At the PET-OMat-S (machine-learned potential) level, Sr₂PtAuGa₁₂ (I4/mmm, no. 139) shows a mean atomic volume of 21 Å3/atom.
According to r2SCANh, Zn₈Ti₇VN₁₆ (P1, no. 1) has a mean atomic volume of 12 Å3/atom.
At the r²SCAN level, CaSiN2 (Pna21) shows a mean atomic volume of 12 Å3/atom. In the lab, CaSiN2 (Pbca) shows a volume of 12.11 Å³/atom (150 K, diffraction).
According to r2SCAN+SOC, FrLiZnTeSe (C222₁, no. 20) has a mean atomic volume of 30 Å3/atom.
At the r2SCAN+rVV10 level, a randomly mixed alloy of MgTe₁₋ₓOₓ (x = 0.021) (P6₃mc, no. 186) shows a mean atomic volume of 33 Å3/atom.
At the N12-SX level, MgBeZn₂S₄ (I4̄2m, no. 121) shows a mean atomic volume of 19 Å3/atom.
At the r²SCAN level, NaCuZrTeSe₂ (Cmcm, no. 63) shows a mean atomic volume of 24 Å3/atom.
According to r²SCAN, Pa₂N₃H (C2/m, no. 12) has a mean atomic volume of 13 Å3/atom.
At the r²SCAN level, Ga4SnSb2Se (I-4) shows a mean atomic volume of 28 Å3/atom.
At the r2SCAN+U+rVV10 level, FeV₁₆O₄₁ (Pmm2, no. 25) shows a mean atomic volume of 12 Å3/atom.
At the r²SCAN level, Hf₃Ir₂Si₃ (Cmcm, no. 63) shows a mean atomic volume of 16 Å3/atom.
At the r²SCAN level, Sr2YAg2 (P4/mbm) shows a mean atomic volume of 31 Å3/atom.
According to r²SCAN, La₂Mg₃Pd₂Al (Cm, no. 8) has a mean atomic volume of 23 Å3/atom.
At the r2SCAN+D3(BJ) level, face-centered cubic Ar (at a pressure of 3 GPa) shows a mean atomic volume of 27 Å3/atom.
According to BLYP+D3(BJ), S (Cmcm, no. 63) (remark: doubtful: it relaxed to a cell whose proportions differ from the given one's by over 8%) has a mean atomic volume of 23 Å3/atom. In the lab, S (Fddd) shows a volume of 25.78 Å³/atom (diffraction).
According to r2SCAN+rVV10, GaSn₂Bi (I4̄2d, no. 122) has a mean atomic volume of 33 Å3/atom.